crystal, space group, system, functional, remark, CBM effective mass [m0], expt.
Ba2HfPoO6, "R-3, #148", -, r2SCAN, -, 0.59, -
antifluorite Rb2Te, Fm-3m, -, PBE, -, 0.30, -
K3ScCl6, Fm-3m, -, r2SCAN, doubtful, 2.55, -
Rb4ClF3, "Pm-3m, #221", -, PBEsol+D3, -, 0.46, -
zinc-blende GaAs, F-43m, +1.5% shear strain between [110] and [001], PBEsol, -, 0.02, "unstrained GaAs (zinc blende, F-43m): electron mass 0.067 m_e (literature value)"
ScAl2N3 (scandium aluminum nitride), "I-4m2, #119", in the GaAl2N3 lattice, PBEsol, -, 0.45, -
B2PN, "Cm, #8", -, PBEsol, doubtful, 0.42, -
SrMg2N2 (strontium magnesium nitride), "P-3m1, #164", "+1.6% (0001) biaxial strain, out-of-plane dimension fixed", r2SCAN, -, 0.22, -